formula  space group  system  functional  remark  result  expt.
Sr$_2$Zn$_2$TiN$_4$  #12  -  DFT-r2SCAN  -  magnetic moment 0.00 μB per atom  -
Fr$_3$H$_2$I  #164  -  r2SCAN+rVV10 shifted to the HSE06 gap  -  ordinary index n$_o$ at 589 nm (E ⊥ c) 1.83; c-axis refractive index at 589 nm 1.86  -
6H-perovskite Ba$_3$ZnSb$_2$O$_9$  -  -  DFT-r2SCAN  -  highest longitudinal-optic (LO) polar mode frequency 727 cm-1  -
Hg4Te2SeS  I-42m  -  r2SCAN+rVV10  -  Te-site V$_{zz}$ 8.01 ×10²¹ V/m²; (V$_{xx}$ − V$_{yy}$)/V$_{zz}$ at the Te site 0.00; Se-site V$_{zz}$ -7.24 ×10²¹ V/m²; (V$_{xx}$ − V$_{yy}$)/V$_{zz}$ at the Se site 0.00; S-site V$_{zz}$ -2.26 ×10²¹ V/m²; (V$_{xx}$ − V$_{yy}$)/V$_{zz}$ at the S site 0.00  -
CrPt$_6$Au  #123  -  DFT-r2SCAN  -  absolute local spin moment on Cr including SOC 2.98 μB  -
ThHTeI  #160  at 600 K  r2SCAN+rVV10  -  median velocity of phonons carrying heat along the best-conducting direction 1.7 km/s; median lifetime of the phonons responsible for heat conduction along the easiest heat-flow direction 12 ps  -
melilite-type Eu$_2$MgSi$_2$O$_7$  -  -  DFT-r2SCAN  -  atomic volume 13.7 Å^3/atom  volume = 13.84 Å³/atom (293 K, diffraction)
In$_2$Nb$_3$S$_6$  #155  -  r2SCAN+rVV10  -  exfoliation energy 26.7 meV/Å^2; E$_{exf}$ per atom 71 meV atom⁻¹; N(E$_F$) of the monolayer 0.25 per eV per atom; single-layer work function Φ 4.31 eV; monolayer thickness between outermost atomic centers 7.08 angstrom  -
V$_2$O$_5$  #9  temperature: 900, bands: hse06, carriers: electrons, doping: 19  strained cells' levels (r2SCAN, without spin-orbit coupling)  -  deformation potential constant E$_1$ for electrons 0.4 eV  -
ZnPt(CN)$_4$  #132  -  DFT-r2SCAN  -  high-frequency edge of the phonon DOS 2294 cm-1; arithmetic mean of the phonon frequencies 557 cm-1; Debye temperature θ$_D$ from the average phonon frequency 1068 K; maximum phonon gap 1627 cm-1; zero-point energy 103.6 meV atom⁻¹; mass-specific isochoric heat capacity at 298 K 0.484 J/g·K  -
PaBr5  P21/c  -  r2SCAN+rVV10 shifted to the HSE06 gap  -  E$_{onset}$ (direct absorption, α = 1/μm) 3.17 eV; theoretical energy difference ΔE (absorption onset minus band gap) 0.10 eV; E$_{onset}$ (direct absorption, α = 10/μm) 3.33 eV; α at 589 nm (direct transitions only) 0.00 per μm; η$_{max}$ of an ideal 0.5 μm thick solar cell (direct transitions only) 3.0 %  -
amorphous 55.1ZnO·25.4Ga$_2$O$_3$·19.6In$_2$O$_3$  -  -  r2SCAN+rVV10  a learned potential made the glass  isochoric specific heat capacity from harmonic phonons at 500 K 0.515 J/g·K; isochoric specific heat capacity from harmonic phonons at 600 K 0.530 J/g·K  -
YCu3  Pmmn  -  DFT-r2SCAN  -  plasma frequency ω$_p$ 4.87 eV; r.m.s. Fermi speed 4.87 ×10⁵ m/s; resistivity–mean free path product (ρλ) 11.6 ×10⁻¹⁶ Ω m²; minimum unscreened plasma frequency 3.53 eV; highest plasma frequency ω$_p$ in any direction 5.74 eV; ρλ product along the best axis 8.74 ×10⁻¹⁶ Ω m²  -
Ca$_2$Cu$_4$SnGe$_3$  #115  -  DFT-r2SCAN  -  interband contribution to ε$_2$ at 3 eV 12; interband contribution to ε$_2$ at 5 eV 6.7  -
IrGaAl$_4$  #141  -  DFT-r2SCAN  -  plasma frequency ω$_p$ 5.35 eV; r.m.s. Fermi speed 8.08 ×10⁵ m/s; resistivity–mean free path product (ρλ) 15.3 ×10⁻¹⁶ Ω m²; minimum unscreened plasma frequency 5.27 eV; highest plasma frequency ω$_p$ in any direction 5.50 eV; ρλ product along the best axis 14.8 ×10⁻¹⁶ Ω m²  -
HT-TiPtGe  #62  -  DFT-r2SCAN  -  Ti 3d partial density of states at the Fermi level per eV per Ti atom 0.26; Pt 5d partial density of states at the Fermi level per eV per Pt atom 0.060; Ge 4s partial density of states at the Fermi level per eV per Ge atom 0.002; Ge 4p partial density of states at the Fermi level per eV per Ge atom 0.033  -
PbO  Cmcm  -  r2SCAN+rVV10  elastically unstable  stiffness matrix element C$_{11}$ 123 GPa; stiffness matrix element C$_{12}$ 11.3 GPa; stiffness matrix element C$_{13}$ 37.3 GPa; stiffness matrix element C$_{22}$ 29.3 GPa; stiffness matrix element C$_{23}$ 20.8 GPa; stiffness matrix element C$_{33}$ 128 GPa  -
LaCu$_4$P$_3$  #129  -  DFT-r2SCAN  -  bulk resistivity times mean free path along the axis where the product is largest 39.4 ×10⁻¹⁶ Ω m²  -
NS$_2$O  #2  -  HSE06+D3(BJ)  -  lowest zone-center optical phonon frequency (negative if imaginary) 39.94 cm-1  -
InP–InGaP (68.75% In) heterointerface (substrate: InP(001))  -  -  HSE06 + SOC  -  conduction band lineup (second layer measured from the first layer) 0.0738 eV; valence band lineup (first layer measured from the second layer) -0.129 eV; theoretical E$_g$(first layer) 1.38 eV; theoretical E$_g$(second layer) 1.33 eV  -
MnTaV$_2$O$_8$  #65  -  r2SCAN+U  -  electron density-of-states effective mass 1.4 m0; N$_c$ at room temperature 4.1e+19 cm⁻³; energy separation to the next conduction band of the same spin 0.61 eV; spin splitting between the conduction band edges 1.03 eV; hole eff. mass 1.8 m0; hole density-of-states effective mass 2.7 m0  -
Mg$_3$(AsO$_4$)$_2$  #14  -  DFT-r2SCAN  -  stiffness matrix element C$_{46}$ -3.4 GPa  -
NbRhCo$_4$  #216  -  PET-OMat-S (machine-learned potential)  -  atomic volume 12.4 Å^3/atom  -
Ca5Si3  I4/mcm  (001) surface, ending in half a plane of Si over 2 Ca  DFT-r2SCAN  -  electron work function 3.90 eV  -